{"compound": "KGdMgS3", "space_group": "P2_1/m, no. 11", "method": "r2SCAN+rVV10", "shortest Mg–S distance [Å]": 2.37, "shortest Gd–S distance [Å]": 2.71, "shortest K–S distance [Å]": 3.20}
{"compound": "LaSbP2", "space_group": "Cm", "method": "r2SCAN meta-GGA", "Re(ε) at 633 nm": 12, "imaginary part of the relative permittivity at 633 nm": 14}
{"compound": "MnRuRhSb", "space_group": "F-43m, no. 216", "system": "neutral manganese monovacancy, Mn-rich growth conditions", "method": "r2SCAN meta-GGA", "unrelaxed formation energy E_f [eV]": 1.08, "net magnetic moment change Δμ [μB]": -6.9}
{"compound": "ZrGeO4", "space_group": "I41/amd", "method": "DFT (PBEsol)", "direction-averaged optical dielectric constant": 4.519, "long-wavelength index of refraction (isotropic average)": 2.126, "ne − no": 0.108}
{"compound": "Tl2YbP4O12", "space_group": "I-4, no. 82", "method": "HSE06 hybrid DFT", "theoretical direct gap Eg^dir [eV]": 1.67, "theoretical band gap with SOC [eV]": 0.73, "theoretical Eg^dir (with SOC) [eV]": 0.73}
{"compound": "Ti5Ga3", "space_group": "Cmmm, no. 65", "measured": "Ti5Ga3 (P63/mcm): volume = 16.55 Å³/atom (diffraction)", "method": "DFT (PBEsol)", "volume [Å³ per atom]": 15.5}
{"compound": "orthorhombic SiS2", "space_group": "Ibam, no. 72", "system": "uniaxial [100] strain of -1.5%", "measured": "unstrained SiS2 (bulk chain structure of edge-sharing tetrahedra, Ibam): highest zone-centre phonon = 630 cm⁻¹ (Raman)", "method": "HSE06+D3", "remark": "without LO-TO splitting", "highest Γ-point phonon frequency [cm⁻¹]": 637}
{"compound": "ordered Sr0.5Ca0.5RhO", "space_group": "Pmmm, no. 47", "system": "superlattice with 2/2 periodicity", "method": "SevenNet-l3i5 (machine-learned potential)", "remark": "doubtful: it relaxed to a cell whose proportions differ from the given one's by over 8%", "volume [Å³ per atom]": 17.8}
{"compound": "BaAu2SnBi", "space_group": "P2_1/m, no. 11", "method": "r2SCAN+rVV10", "reflectance dip wavelength [nm]": 520, "minimum reflectance of the dip [%]": 49}
{"compound": "ordered Ba0.5Ca0.5Ga2", "space_group": "Immm, no. 71", "method": "r2SCAN meta-GGA", "lightness in the CIE L*a*b* color space": 67, "CIELAB a* (+ red, − green)": 17, "colour coordinate b*": -5, "colour coordinate C* (CIELAB)": 18}
{"compound": "V2RhGa", "space_group": "I4/mmm, no. 139", "method": "PET-OMat-S (machine-learned potential)", "B0 [GPa]": 179}
{"compound": "RaNi2S4", "space_group": "P21/m", "method": "r2SCAN meta-GGA", "E above hull [meV atom⁻¹]": 24, "atomization energy per atom [eV atom⁻¹]": 4.18, "density [g/cm^3]": 5.30, "spin-orbit-corrected formation energy per atom [eV atom⁻¹]": -0.958}
{"compound": "a-As–Sb–S (7 at.% As, 38 at.% Sb and 55 at.% S)", "method": "r2SCAN meta-GGA", "remark": "a learned potential made the glass", "zero-frequency dielectric constant": 22.0}
{"compound": "CsCl-type ErAu", "method": "optB88-vdW", "enthalpy of formation [eV atom⁻¹]": -0.96}
{"compound": "PbCdUO6", "space_group": "Pmma, no. 51", "method": "r2SCAN meta-GGA", "modulus of elasticity in shear [GPa]": 45, "modulus of elasticity [GPa]": 122}
{"compound": "BaAg2Ga", "space_group": "P6_3/mmc, no. 194", "method": "r2SCAN meta-GGA", "Vzz at the Ba nucleus [×10²¹ V/m²]": -11.3, "asymmetry parameter η of the Ba EFG tensor": 0.00, "magnitude of CQ(Ba) [MHz]": 64.3, "maximum barium nuclear quadrupole resonance (NQR) frequency [MHz]": 32.2, "Vzz at the Ag nucleus [×10²¹ V/m²]": 12.1, "asymmetry parameter η of the Ag EFG tensor": 0.00}
{"compound": "a-SiBPOx (Si:B:P = 47:34:19)", "method": "r2SCAN+rVV10", "remark": "a learned potential made the glass", "optical dielectric constant": 2.16, "zero-frequency dielectric constant": 3.93}
{"compound": "ordered BaS0.5Te0.5", "space_group": "R-3m, no. 166", "method": "r2SCAN meta-GGA", "volume [Å³ per atom]": 38.2}
{"compound": "GeP3", "space_group": "Pmm2, no. 25", "method": "r2SCAN meta-GGA", "nearest-neighbour P–P distance [Å]": 2.29, "shortest Ge–P distance [Å]": 2.39}
{"compound": "AuSn2Se", "space_group": "R-3m, no. 166", "method": "r2SCAN+rVV10", "number of electrons in occupied 4p states per Se atom": 4.4, "centre of gravity of the occupied Se 4p states with respect to the Fermi energy [eV]": -3.72}
{"compound": "Y2MgCo", "space_group": "P4/mmm, no. 123", "method": "r2SCAN meta-GGA", "saturation magnetization [T]": 0.13, "DOS spin polarization at EF [%]": 73}
{"compound": "La6OsO12", "space_group": "R-3, no. 148", "method": "r2SCAN meta-GGA", "E above hull [meV atom⁻¹]": 3, "atomization energy per atom [eV atom⁻¹]": 6.67, "density [g/cm^3]": 6.63, "spin-orbit-corrected formation energy per atom [eV atom⁻¹]": -3.210}
{"compound": "B2 CoGa", "space_group": "Pm-3m, no. 221", "system": "[001]–[110] shear strain: +2.25%", "method": "r2SCAN meta-GGA", "theoretical band-gap energy [eV]": 0.00}
{"compound": "Heusler Fe2VAl", "method": "r2SCAN with spin–orbit coupling", "remark": "The undoped crystal's own electrons and holes change the coefficient by 10 μV/K or more up to 10¹⁹ per cm³ at 300 K, up to 10²⁰ at 600 K and up to 10²⁰ at 900 K, and the second set's often at heavier doping and lower temperature too. Those values, of which some even have their sign reversed, hang on the gap, and on giving electrons and holes the same relaxation time", "300 K thermoelectric power (TEP) without doping [uV/K]": -152, "600 K thermoelectric power (TEP) without doping [uV/K]": -89, "900 K thermoelectric power (TEP) without doping [uV/K]": -64}